compound	symmetry	case	method	remark	result	expt.
C<sub>12</sub>H<sub>19</sub>Cl<sub>3</sub>O<sub>2</sub>	P2<sub>1</sub>	-	r2SCAN+rVV10	-	Cl 3p orbital occupancy per atom 5.0; occupied Cl 3p band center relative to the valence band maximum -2.18 eV	-
ZnBe<sub>2</sub>Te<sub>3</sub>	P6<sub>3</sub>mc	(11-21)-oriented surface	DFT-r2SCAN	-	surface energy 0.4 J m-2	-
Pd<sub>3</sub>Te<sub>4</sub>	C2/m	-	DFT-r2SCAN	-	N(E<sub>F</sub>) with SOC 0.44 per eV per atom	-
BaSe<sub>2</sub>Mo<sub>2</sub>O<sub>11</sub>	Cmc2<sub>1</sub>	biaxially strained by +0.75% in the (010) plane	PET-MAD-S 1.6 (machine-learned potential)	-	strain energy 0.562 meV/atom; ⟨σ<sub>∥</sub>⟩ (tension positive) 0.789 GPa	-
CsRbCdFeH<sub>6</sub>	P3m1	lattice fixed to that of CsRbMgFeH<sub>6</sub>	N12-SX	-	calculated bandgap energy 3.7 eV	-
scheelite-type BaWO4	I41/a	O 1s core level	DFT-HSE06	-	VBM-referenced binding energy (BE) 526.50 eV	-
Pt<sub>9</sub>Sn<sub>2</sub>Sb	P4/mmm	-	DFT-r2SCAN	-	Sb 5s orbital occupancy per atom 1.7; mean energy of the filled antimony 5s states measured from the Fermi level -10.77 eV; Sb 5p orbital occupancy per atom 3.0; mean energy of the filled antimony 5p states measured from the Fermi level -6.28 eV	-
CsLi2Sb	Pmmn	-	r2SCAN+rVV10 shifted to the HSE06 gap	-	refractive index n (λ → ∞) 2.46; optical permittivity ε<sub>opt</sub> 6.07; refractive index at a wavelength of 589 nm 3.05; long-wavelength birefringence 0.050; double refraction for 589 nm light 0.382; photon energy hν at the 1 per micron onset of direct absorption 2.03 eV	-
K2ScHBr6	P-1	-	DFT-HSE06	-	calculated bandgap energy 4.5 eV	-
Ti3NbMn4	Pmmm	Cd substituting for Mn (next to 4 Nb and 4 Ti), 12.5% Cd	DFT-PBEsol	-	density of electronic states g(E) within roughly 0.4 eV on either side of the Fermi level 0.947 states/eV per atom; spin polarization P close to the Fermi level -10.59 %; maximum spin magnetic moment on a single atom 0.313 μB	-
NbFe<sub>4</sub>Cu	F-43m	-	DFT-r2SCAN	-	CIE 1976 lightness 82; redness (a*) -1; color parameter b* 8; C*<sub>ab</sub> 8	-
Cd<sub>2</sub>TeS	P-4m2	holes in the valence band	r2SCAN + SOC	The undoped crystal's own electrons and holes change the coefficient by 10 μV/K or more up to 10¹⁸ per cm³ at 900 K, and the second set's often at heavier doping and lower temperature too. Those values hang on the gap, and on giving electrons and holes the same relaxation time. r2SCAN usually makes a gap too narrow. HSE06 gives these bands a gap of 1.15 eV	Seebeck coefficient S at T = 600 K and doping concentration 1e+18 cm⁻³ 545 uV/K; Seebeck coefficient S at T = 600 K and doping concentration 1e+19 cm⁻³ 354 uV/K; Seebeck coefficient S at T = 600 K and doping concentration 1e+20 cm⁻³ 202 uV/K; Seebeck coefficient S at T = 600 K and doping concentration 1e+21 cm⁻³ 113 uV/K	-
NiRh<sub>6</sub>Pt<sub>5</sub>	Immm	-	r2SCAN + SOC	-	μ₀H_a 11 T; κ (magnetic hardness) 3.93; upper bound on (BH)_max 23 kJ/m³; spin magnetisation 0.34 T	-
Ti<sub>2</sub>FeCo<sub>3</sub>Si<sub>2</sub>	Pn-3m	-	DFT-r2SCAN	-	mean atomic volume 12 Å3/atom	-
HfRh<sub>3</sub>B	Pm-3m	(100)-oriented surface, outermost layer HfRh, subsurface Rh<sub>2</sub>B and, on the other side, outermost layer Rh<sub>2</sub>B, subsurface HfRh	DFT-r2SCAN	-	average surface formation energy 2.28 J m-2; mean direction-averaged surface stress (tensile positive) 2.6 N/m	-
CaMgSe<sub>2</sub>	P4/mmm	-	DFT-HSE06	-	calculated bandgap energy 2.1 eV	-
Ca<sub>3</sub>AlP<sub>3</sub>	Pnma	at a temperature of 600 K	DFT-r2SCAN	-	median mean free path of heat-carrying phonons 7.3 nm; median velocity of the phonons responsible for heat conduction 2.9 km/s; median lifetime of heat-carrying phonons 2.5 ps	-
Sr<sub>4</sub>PtIn	C2/c	-	DFT-r2SCAN	-	N(E<sub>F</sub>) with SOC 0.69 per eV per atom	-
film of SrHg(111) on trititanium aluminide (0001)	-	-	r2SCAN+rVV10	-	ideal work of separation (W<sub>sep</sub>) 2.05 J m-2; minimum distance across the interface d<sub>min</sub> 2.78 angstrom; contact potential difference V<sub>CPD</sub> -1.35 eV	-
Li<sub>2</sub>Tl<sub>2</sub>Se<sub>3</sub>S	C2	-	r2SCAN+rVV10	-	occupied S 3p band center relative to the valence band maximum -1.82 eV	-
cubic BaZrO3	Pm-3m	-	DFT-HSE06	-	calculated lowest direct bandgap 4.97 eV	smallest direct gap = 4.86 eV (cubic perovskite, UV-visible transmittance)
BeHg<sub>4</sub>Se<sub>5</sub>	I-4	biaxially strained by +0.8% in the (100) plane	DFT-HSE06	-	calculated lowest direct bandgap 0.537 eV	-
Ag<sub>3</sub>VS<sub>3</sub>Se	R3m	-	MACE-MPA-0 (machine-learned potential)	-	polycrystalline shear modulus in the Voigt-Reuss-Hill approximation 4.80 GPa; VRH Young's modulus 12.97 GPa; C11 29.24 GPa; C12 17.03 GPa; C13 13.45 GPa; C33 11.98 GPa	-
CeTi<sub>2</sub>O<sub>6</sub>	C2/c	holes in the valence band	HSE06 + SOC	-	Seebeck coefficient S at T = 900 K and doping concentration 1e+18 cm⁻³ 854 uV/K; Seebeck coefficient S at T = 900 K and doping concentration 1e+19 cm⁻³ 656 uV/K; Seebeck coefficient S at T = 900 K and doping concentration 1e+20 cm⁻³ 458 uV/K; Seebeck coefficient S at T = 900 K and doping concentration 1e+21 cm⁻³ 262 uV/K	-
Pd<sub>6</sub>Ga<sub>2</sub>B	Fm-3m	-	DFT-r2SCAN	-	real part of the dielectric function at 633 nm -14; dielectric loss factor ε″ at 633 nm wavelength 29	-
Sr2Rh3PdGa4	P-4m2	-	DFT-r2SCAN	-	bulk modulus B<sub>0</sub> 103 GPa	-
NiVO<sub>3</sub>	P-1	-	r2SCAN+U and HSE06	-	optical permittivity ε<sub>opt</sub> 5.72; phonon contribution to the static permittivity 11.5; RI 2.39; linear birefringence 0.249; reflectivity below the band gap 0.168; electronic polarisability 7.17 Å³ per formula unit	-
BaAlRuO6	P312	-	DFT-HSE06	-	largest absolute integrated magnetization in any Ru atomic sphere 0.56 μB	-
Rb<sub>4</sub>LaY<sub>3</sub>Te<sub>8</sub>	R-3m	-	r2SCAN+rVV10	-	formation energy relative to the convex hull 5 meV/atom; energy of cohesion 4.21 eV atom⁻¹; density ρ 4.86 g/cm^3; formation energy E<sub>f</sub> calculated with spin–orbit coupling (SOC) -1.668 eV atom⁻¹	-
BiTaO4	P-1	at 300 K	DFT-r2SCAN	-	phonon frequency below which 50% of the heat is carried for a grain size of 100 nm 69 1/cm; phonon frequency below which 90% of the heat is carried for a grain size of 100 nm 346 1/cm	-
Ta<sub>3</sub>CoB<sub>3</sub>	Cmcm	(041)-oriented surface	DFT-r2SCAN	-	surface energy 3.6 J m-2	-
Cs2NaAsBr2Cl4	I4/mmm	-	DFT-PBEsol	-	electron effective mass 0.48 m0	-